Calculated properties

hexagonal HfNiAl intermetallic (No. 189), pH: 7; a Pourbaix diagram (r²SCAN, with tabulated energies of ions and oxides); driving force to decompose in water at pH 7 and 1.23 V 6.65 eV per atom; share of its atoms other than O and H that dissolve or leave as gas at pH 7 and 1.23 V 33 %; volume of the solids with oxygen that it turns into at pH 7 and 1.23 V, over its own 1.8
tetragonal Ta<sub>3</sub>PdAg intermetallic (No. 107); r2SCAN; absorption of a small sphere in water (400 to 700 nm) 12 μm²/μm³; absorption of a small sphere in water (700 to 1350 nm) 4.6 μm²/μm³
orthorhombic ZrAgInSn intermetallic (No. 47); r2SCAN; bulk modulus 95 GPa
cubic La<sub>3</sub>Pt<sub>6</sub>Ga<sub>2</sub> intermetallic (No. 229); r2SCAN; mean Bader charge (La) 1.43 e; mean Bader charge (Pt) -0.85 e; mean Bader charge (Ga) 0.42 e
tetragonal Fe<sub>2</sub>Al intermetallic (No. 141); r²SCAN+SOC; spin magnetisation 1.55 T
monoclinic Rb<sub>2</sub>Ba<sub>3</sub>Cu<sub>2</sub>Sb<sub>2</sub>S<sub>10</sub> (No. 12); r²SCAN+rVV10; hole mass (along b) 1.5 m_e; hole mass (at 8° from [10−1]) 4.5 m_e; hole mass (at 24° from [101]) 10 m_e
4H-SiC, substitutional nitrogen impurity at the carbon site adjacent to a silicon monovacancy (N<sub>C</sub>–V<sub>Si</sub>); HSE06 (remark: N_C–v_Si can rearrange into a lower defect; v_Si can rearrange into a lower defect); binding energy (positive if they attract) (N_C(+1) + v_Si(0) → N_C–v_Si(+1)) 0.48 eV; binding energy (positive if they attract) (N_C(+1) + v_Si(-1) → N_C–v_Si(0)) 1.75 eV; binding energy (positive if they attract) (N_C(+1) + v_Si(-2) → N_C–v_Si(-1)) 2.72 eV; binding energy (positive if they attract) (N_C(+1) + v_Si(-3) → N_C–v_Si(-2)) 3.10 eV
rhombohedral Sc<sub>3</sub>GaO<sub>6</sub> (scandium gallium oxide) (No. 148), scandium monovacancy (V<sub>Sc</sub>); r²SCAN with HSE06 band edges; zero phonon line (electron capture at charge -2) 4.16 eV; relaxation energy (electron capture at charge -2) 1.11 eV; mean phonon energy (electron capture at charge -2) 61 meV; lower bound on the Huang Rhys factor (electron capture at charge -2) 18.3; classical barrier to nonradiative capture (electron capture at charge -2) 2.08 eV; emission peak if radiative (electron capture at charge -2) 3.05 eV
rhombohedral TlSbTe<sub>2</sub>(10-14)/cubic CsPbCl<sub>3</sub>(110); r²SCAN+rVV10; work of separation 0.299 J/m²; shortest distance across 2.88 Å; interface dipole -0.241 eV
hexagonal Cr<sub>4</sub>ZnGeC<sub>2</sub> (No. 187); r2SCAN; magnetisation 0.071 T; spin polarisation at Fermi level -31 %
tetragonal Sr<sub>2</sub>MnO<sub>4</sub> (strontium manganese oxide) (No. 139), (100) surface plane, Sr<sub>2</sub>MnO<sub>4</sub>-terminated, with Sr<sub>2</sub>MnO<sub>4</sub> beneath; r²SCAN+U; moment within spheres of topmost atoms (Mn) 3.15 μB
triclinic ZnIn<sub>2</sub>Se<sub>2</sub>S<sub>2</sub> (No. 1), positive charge carriers (holes); r²SCAN+SOC; Seebeck coefficient at 600 K (doping 1e+18 per cm³) 618 μV/K; Seebeck coefficient at 600 K (doping 1e+19 per cm³) 422 μV/K; Seebeck coefficient at 600 K (doping 1e+20 per cm³) 241 μV/K; Seebeck coefficient at 600 K (doping 1e+21 per cm³) 112 μV/K